DFT results

We ran PBE+D3(BJ) on ZnO (zinc oxide) (space group F-43m) (uniaxial [001] strain of +2%, laterally clamped) and found that its ΔE vs. the undeformed cell is 2.707 meV per atom and its stress along the uniaxial loading direction (positive for tension) is 3.201 GPa.
We ran hybrid DFT (HSE06) on huntite-type LuAl3(BO3)4 and found that its computed VBM–CBM gap is 7.69 eV.
When NiPtZn2 (space group I4/mmm) is calculated with DFT (r2SCAN), the r2SCAN resistivity of a square wire of width 8 nm at 300 K is 10.8 uOhm cm.
When F5 Rb1 Ti1 (space group Pmma) is calculated with hybrid DFT (HSE06), the computed lowest direct bandgap is 6.37 eV.
When AlB2N3 (space group I-4m2) is calculated with PET-MAD-S 1.6 (machine-learned potential), the C44 is 249.5 GPa, the Poisson's ratio νH in the Hill approximation is 0.192, the Vickers hardness HV from an empirical formula is 34.75 GPa, the polycrystalline longitudinal sound velocity is 13.23 km s⁻¹, the speed of sound (shear waves, polycrystal) is 8.165 km s⁻¹ and the elastic-constant Debye temperature TD is 1384 K.
We ran HSE06@PBE on a 2D sheet of Ge2 Sb2 Se5 (space group P-3m1) (1-layer) and found that its computed VBM–CBM gap is 0.89 eV.
When Fe1 Li1 P1 (space group P4/nmm) (+3% [001] uniaxial strain) is calculated with DFT (r2SCAN), the lowest optical-branch frequency at the BZ center (negative for an imaginary mode) is 242.2 1/cm.
When F6 K1 Mo2 Na1 (space group I4/mmm) is calculated with r2SCAN+U, the volume per atom is 18.0 A^3/atom.
We ran DFT (r2SCAN) on CaMo6S8 (space group P-1) (no spin) and found that its ΔEf is -0.98 eV/atom.
We ran DFT (r2SCAN) on CrV2Se3 (space group P63/mcm) and found that its maximum local magnetic moment is 3.56 μ_B, its μ_0M_s is 0.42 T, its abs((N_↑ − N_↓)/(N_↑ + N_↓)) at EF is 100 % and its E(lowest non-FM order) − E(FM) is -150.8 meV per magnetic atom.
When a sheet of BiSbSe3 (two layers, turned 180°, Se over Sb) is calculated with r2SCAN+D3(BJ), the computed VBM–CBM gap is 0.67 eV.
We ran DFT (r2SCAN) on K2 Li4 Te3 (space group Pnma) and found that its density ρ is 3.23 g/cm3, its ΔE vs. competing phases is 41 meV per atom and its cohesive energy of the solid is 2.85 eV/atom.
We ran PBE+D3(BJ) on a 2D sheet of NbS2 (niobium disulfide) (space group P6_3/mmc) (3 ML) and found that its energy of cleavage is 0.63 J m⁻².
Measurements on HfSiO4 (I41/amd) at ambient pressure find a volume of 10.73 Å³/atom (diffraction). When zircon-type hafnium silicate (pressurized to 3 GPa) is calculated with DFT (PBEsol), the volume per atom is 10.6 A^3/atom.
We ran DFT (r2SCAN) on tetragonal LaVO4 (space group I41/amd) and found that its density ρ is 4.62 g/cm3 and its cohesive energy of the solid is 6.61 eV/atom.
When unstrained HfRh3 (Pm-3m) is measured, the volume is 14.96 Å³/atom (diffraction). We ran DFT (r2SCAN) on HfRh3 (space group Pm-3m) (-2.4% biaxial strain in the (001) plane) and found that its volume per atom is 14.6 A^3/atom.
We ran DFT (PBE) on Ba2 O6 Ti1 Zr1 (space group P4mm) (-1% isotropic strain within the (001) plane) and found that its a-axis lattice constant is 5.752 Å, its c-axis lattice parameter is 4.287 Å, its density ρ is 5.967 g/cm3, its mean nearest-neighbour (NN) spacing is 2.150 Å, its smallest first-neighbour distance of oxygen is 1.804 Å and its distance from oxygen to the furthest atom in its first coordination sphere is 2.183 Å.
We ran r2SCAN+rVV10 on N1 O5 Rb1 Ru3 (space group P2_1/m) and found that its density ρ is 5.39 g/cm3, its ΔE vs. competing phases is 132 meV per atom and its cohesive energy of the solid is 4.97 eV/atom.
Measurements on Ni (Fm-3m) find an ordered moment of 0.6 μB (fcc, for Ni, 0 K, neutron diffraction) and a saturation magnetisation of 0.63 T (fcc). We ran DFT (PBE) on Ni (space group Fm-3m) and found that its maximum local magnetic moment is 0.68 μ_B, its μ_0M_s is 0.69 T, its abs((N_↑ − N_↓)/(N_↑ + N_↓)) at EF is 80 % and its E(lowest non-FM order) − E(FM) is 46 meV per magnetic atom.
We ran DFT (r2SCAN) on Eu2NiCuAs2 (space group Pc) and found that its density ρ is 7.82 g/cm3, its ΔE vs. competing phases is 23 meV per atom, its cohesive energy of the solid is 4.06 eV/atom and its N(EF) is 0.89 per eV per atom.
We ran SevenNet-l3i5 (machine-learned potential) on Cu1 Sn3 (space group P4/mmm) (remark: doubtful: it relaxed to a cell whose proportions differ from the given one's by over 8%) and found that its ΔEf is 0.08 eV/atom.
When C2 V1 Zr1 (space group P4/mmm) is calculated with DFT (PBEsol), the C13 is 108.6 GPa, the C33 is 575.7 GPa, the C44 is 162.2 GPa, the Poisson's ratio νH in the Hill approximation is 0.215, the polycrystalline longitudinal sound velocity is 8.862 km s⁻¹ and the speed of sound (shear waves, polycrystal) is 5.337 km s⁻¹.
When Au2 In2 La1 (space group I4/mmm) is calculated with DFT (PBEsol), the volume per atom is 23.4 A^3/atom.
We ran DFT (r2SCAN) on Hf1 N4 Sc2 U1 (space group I4/mmm) and found that its density ρ is 9.51 g/cm3, its cohesive energy of the solid is 6.80 eV/atom and its N(EF) is 0.44 per eV per atom.